Measured properties

Experiment gives Ca3Fe2Si3O12 (Ia-3d, Z = 8, diffraction) a volume of the conventional unit cell of 1753 Å³.
Experiment gives H7C5NCl2O2 (P21/c, 68 atoms per cell, 173 K, diffraction) a volume of the conventional unit cell of 770.4 Å³.
Experiments find that NH11ReB10C4O3Cl (P1, Z = 2, 110 K, diffraction) has a volume of the conventional unit cell of 687.1 Å³.
Experiment gives Na2TiSi4H4O13 (P21/c, Z = 2, diffraction) a volume of the conventional unit cell of 532.5 Å³.
Experiments find that MgNiSb (F-43m, 12 atoms per cell) has a volume of the conventional unit cell of 220.3 Å³.
Experiments find that CoH8C4O8 (C2/c, 84 atoms per cell, 298 K, diffraction) has a volume of the conventional unit cell of 793 Å³.
Experiments find that SiO2 (cubic, P213, Z = 8) has a volume of the conventional unit cell of 370.1 Å³.
Experiment gives LaCu2Si2 (ThCr2Si2 type, I4/mmm, Z = 2, powder, 300 K, X-ray diffraction) a volume of the conventional unit cell of 171.2 Å³.
Experiments find that Rb2TiI6O18 (R-3, hexagonal axes, Z = 3, 296 K, diffraction) has a volume of the conventional unit cell of 1281 Å³.
Experiments find that C13H17N2 (P-1, 64 atoms per cell, 173 K, diffraction) has a volume of the conventional unit cell of 531.1 Å³.
Experiments find that USi3 (Cu3Au type, Pm-3m, Z = 1) has a volume of the conventional unit cell of 65.94 Å³.
Experiment gives LaRh2 (C15, Fd-3m, Z = 8, X-ray diffraction) a volume of the conventional unit cell of 447 Å³.